First-principles data

compound & symmetry & system & method & remark & highest zone-center phonon [cm⁻¹] & expt. \\
\hline
YCoBN & P4/nmm & - & MACE-MPA-0 (machine-learned potential) & without LO-TO splitting & 844 & - \\
CoAl$_3$ & Cmcm & - & GGA-PBEsol & without LO-TO splitting & 423 & - \\
SnPbZn$_2$SeTe$_3$ & Pm & - & SevenNet-l3i5 (machine-learned potential) & without LO-TO splitting & 180 & - \\
FeAlGe & Pnma & - & GGA-PBEsol & without LO-TO splitting & 422 & - \\
ordered Mg$_{0.5}$Hg$_{0.5}$S$_{0.75}$Se$_{0.25}$ & Cmm2 & - & r²SCAN & without LO-TO splitting & 343 & - \\
Sc$_3$AgAl$_2$ & P4/mmm & with the lattice vectors of Sc$_3$CuAl$_2$ & HSE & without LO-TO splitting & 310 & - \\
AlB2-type VB$_2$ & - & +1.5% uniaxial strain parallel to [0001] & GGA-PBEsol & without LO-TO splitting & 955 & - \\
Ca$_{4}$As$_{2}$BrI & R-3m, no. 166 & - & GGA-PBEsol & without LO-TO splitting & 234 & - \\
In$_5$NSb$_4$ & I$\bar{4}$ & - & r²SCAN & without LO-TO splitting & 458 & - \\
Sr3Sn2VO9 & C2/m & - & r2SCAN+U & has imaginary modes; without LO-TO splitting & 831 & - \\
ordered Mg$_{0.2}$Cd$_{0.4}$Zn$_{0.4}$S & Imm2 & +1% equibiaxial strain in (001), other strain components zero & PET-OMat-S (machine-learned potential) & without LO-TO splitting & 362 & - \\
LaScPt$_2$Zn & I$\bar{4}$m2 & biaxial ε$_∥$ = +3%, (001) plane & HSE & without LO-TO splitting & 236 & - \\
PdO$_2$ & R$\bar{3}$m & - & r2SCAN+rVV10 & without LO-TO splitting & 597 & - \\
1T-PdSe$_2$ & - & P = 15 GPa & r²SCAN & without LO-TO splitting & 252 & PdSe2 (orthorhombic puckered pentagonal layered, Pbca) at ambient pressure: highest zone-centre phonon 271.5 cm⁻¹ (300 K, Raman) \\
Sc3C2 & P-3m1 & at 15 GPa & HSE & without LO-TO splitting & 621 & - \\
CsH2PO4 & P21/m & - & r²SCAN & has imaginary modes; without LO-TO splitting & 2949 & CsH2PO4 (P21): highest zone-centre phonon 2680 cm⁻¹ (80 K, Raman) \\
LaRh$_2$B$_2$P & I4/mmm & - & GGA-PBEsol & without LO-TO splitting & 572 & - \\
MnCrAsO6 & P42nm & - & r2SCAN+U & without LO-TO splitting & 823 & - \\
BiNO2F6 & Cmmm & - & PBEsol+D3(BJ) & doubtful: it relaxed to a cell whose proportions differ from the given one's by over 8%; without LO-TO splitting & 2359 & - \\
PbPtS3Se & C2/m & - & PET-OMAD-S (machine-learned potential) & without LO-TO splitting & 314 & - \\
cubic MnV$_2$O$_4$ & - & with the lattice vectors of ZnV$_2$O$_4$ & PET-OMat-S (machine-learned potential) & without LO-TO splitting & 672 & - \\
Mo2RhIr & Pmmm & - & PET-OMAD-S (machine-learned potential) & without LO-TO splitting & 218 & - \\
In$_2$Se & Cmcm & - & r²SCAN & without LO-TO splitting & 132 & - \\
rocksalt TiC & Fm$\bar{3}$m & +0.5% uniaxial strain parallel to [110] & GFN1-xTB (tight binding) & without LO-TO splitting & 383 & - \\
Lu3CuO6 & P-1 & - & r²SCAN & without LO-TO splitting & 649 & - \\
ScRuSbO$_6$ & P4$_2$nm & - & r²SCAN & without LO-TO splitting & 769 & - \\
TaZr2S6 & P-3m1 & on the lattice of TaZr2Se6 & r2SCAN+D3(BJ) & without LO-TO splitting & 346 & - \\
SrAu$_2$Te$_2$ & P$\bar{3}$m1 & - & r2SCAN+rVV10 & without LO-TO splitting & 138 & - \\
GeAs$_4$Te$_7$ & P$\bar{3}$m1 & - & r2SCAN+rVV10 & has imaginary modes; without LO-TO splitting & 203 & - \\
MgAgInSe$_3$ & Cm & - & MACE-MPA-0 (machine-learned potential) & without LO-TO splitting & 264 & - \\
TiWS$_2$Te$_2$ & P3m1 & - & r2SCAN+rVV10 & without LO-TO splitting & 396 & - \\
RuPtO4 & Cmmm & at 2 GPa & SevenNet-0 (machine-learned potential) & without LO-TO splitting & 660 & - \\